First-principles data

Measurements on Fe2O3 (R-3c) find a shear modulus of 95.2 GPa (hematite, isotropic polycrystalline average), a Young's modulus of 275 GPa (hematite), a Poisson's ratio of 0.311 (298 K) and a C11 of 355.9 GPa (single crystal, 298 K, ultrasonic). Calculations on hematite (Fe$_2$O$_3$) with BLYP yield a rigidity modulus μ of the isotropic aggregate of 61.8 GPa, an E (polycrystalline average) of 164 GPa, a Poisson's ratio (polycrystalline average) of 0.327, a c$_{11}$ of 267 GPa, a c$_{12}$ of 130 GPa and a c$_{13}$ of 96.8 GPa.
With r2SCAN, we obtain for vaesite (NiS$_2$) a rigidity modulus μ of the isotropic aggregate of 70.4 GPa, an E (polycrystalline average) of 169 GPa, a c$_{11}$ of 190 GPa, a c$_{12}$ of 46.3 GPa, a c$_{13}$ of 46.3 GPa and a c$_{33}$ of 190 GPa.